Computed values

r2SCAN predicts that rocksalt ZrN [Fm-3m, No. 225] ((001) biaxial strain, ε = -2%) has a lowest optical phonon frequency at Γ (imaginary shown as negative) of 466.6 1/cm, an e-ph resistivity at 300 K (I ∥ ab) of 11.76 μΩ cm, a c-axis resistivity due to electron-phonon scattering at 300 K of 16.38 μΩ cm, a λ of 0.822 and a mean free path of electrons at 300 K of 5.259 nm. In experiments on unstrained ZrN (Fm-3m), the electron–phonon coupling constant is 0.627 (by McMillan's formula from the critical temperature). In experiments on unstrained ZrN (NaCl type, Fm-3m), the resistivity is 13.6 μΩ cm (298 K). In experiments on unstrained ZrN (fcc, Fm-3m), the resistivity is 21 μΩ cm.